At the r2SCAN meta-GGA level, a (1 0 1)-oriented Co5Al4Ge surface (P4/mmm, No. 123) (CoAl-terminated, with CoAl and CoGe beneath) shows a vacuum work function of 4.0 eV.
In the lab, Mg2SiO4 (Pnma) shows a shear modulus of 82 GPa (α (olivine)), a Young's modulus of 198 GPa (296 K, from the bulk modulus and Poisson's ratio measured by Chung) and a Poisson's ratio of 0.241 (295 K, Voigt-Reuss-Hill average of measured elastic constants). According to r2SCAN meta-GGA, forsterite (magnesium orthosilicate) has a polycrystalline shear modulus G of 83.8 GPa, a Young's modulus (isotropic average) of 208 GPa, an orientation-averaged Poisson's ratio of 0.238, a single-crystal elastic constant C11 of 206 GPa, a single-crystal elastic constant C12 of 73.4 GPa and a single-crystal elastic constant C13 of 69.0 GPa.
According to r2SCAN meta-GGA, AgH3C5O3S (P-1, No. 2) (T = 300 K) has an ω at 50% κph accumulation of 29 cm-1.
According to r²SCAN+U, Co3TeO8 (P1, No. 1) has a ΔHf of -1.1 eV/atom.
According to r²SCAN+U, KNaNi2O4 (P1, No. 1) has a crystallographic density Dx of 3.71 g/cm³ and an E_compound − E_competing phases of 60 meV per atom.
According to PBEsol + SOC, Ba2PdPtIn4 (Amm2, No. 38) has an electron-phonon coupling strength of 0.33, a proportion of the total e-ph coupling strength λ carried by the three lowest-lying branches of 28 %, a superconducting Tc of 0.00 K, a superconducting critical temperature Tc (anisotropic calculation) of 0.00 K, a renormalized Sommerfeld coefficient γ0(1 + λep) of 9.9 mJ/(K² mol of formula units) and a N(EF) for both spins of 0.39 per eV per atom.
At the HSE06 + SOC level, conduction electrons in CaCuAsO4 (Imma, No. 74) shows a Seebeck coefficient (1e+18 cm⁻³ doping, 300 K) of -447 uV/K, a Seebeck coefficient (1e+19 cm⁻³ doping, 300 K) of -253 uV/K, a Seebeck coefficient (1e+20 cm⁻³ doping, 300 K) of -92 uV/K and a Seebeck coefficient (1e+21 cm⁻³ doping, 300 K) of -21 uV/K.
According to r²SCAN+rVV10, Fe(C3H6O)2(SCN)2 (P-1, No. 2) has an EFG tensor eigenvalue Vzz for N of -3.21 ×10²¹ V/m², a ηQ(N) of 0.28, a N quadrupolar coupling magnitude of 1.58 MHz, a maximum nitrogen nuclear quadrupole resonance (NQR) frequency of 1.30 MHz, an EFG tensor eigenvalue Vzz for Fe of 20.2 ×10²¹ V/m² and a ηQ(Fe) of 0.57.
According to DFT (PBEsol), Fe substituting for Pt in SnPtO4 (I41md) (25% Fe) has a theoretical highest occupied to lowest unoccupied eigenvalue gap of 0.058 eV.
At the r²SCAN with spin-orbit coupling level, Bi2Te3 (bismuth(III) telluride) (C2/m, No. 12) shows an energy gap at the r²SCAN level with spin–orbit interaction of 0.00 eV.
According to r2SCAN meta-GGA, Ru2HfSi (Fm-3m, No. 225) has a theoretical Eg of 0.3 eV.
At the r²SCAN+rVV10 with HSE06 band edges level, the tetragonal BaCu2O2(112)/tetragonal Tb2O2Te(101) heterojunction (remark: 4f levels left out) shows a hole barrier from BaCu2O2 into Tb2O2Te of -1.01 eV and an electron barrier from Tb2O2Te into BaCu2O2 of -0.19 eV.
According to r²SCAN+U+rVV10, CaCuCl4 (P21/c, No. 14) has a mean net atomic charge of Ca from Bader analysis of 1.61 e, a mean net atomic charge of Cu from Bader analysis of 1.04 e and a mean net atomic charge of Cl from Bader analysis of -0.66 e.
At the DFT (PBEsol) level, MgSnHg2S4 (Cm) (remark: without LO-TO splitting) shows a highest optical phonon frequency at Γ of 310 cm-1.
According to r2SCAN meta-GGA, HRhSe2 (Pmn21, No. 31) has a theoretical Eg of 0.2 eV.
According to r²SCAN+rVV10, InSnBi2 (P4/mmm, No. 123) has an In 5s partial density of states at the Fermi level per eV per In atom of 0.14, an In 5p partial density of states at the Fermi level per eV per In atom of 0.22, a Sn 5s partial density of states at the Fermi level per eV per Sn atom of 0.080, a Sn 5p partial density of states at the Fermi level per eV per Sn atom of 0.45, a Bi 6s partial density of states at the Fermi level per eV per Bi atom of 0.028 and a Bi 6p partial density of states at the Fermi level per eV per Bi atom of 0.58.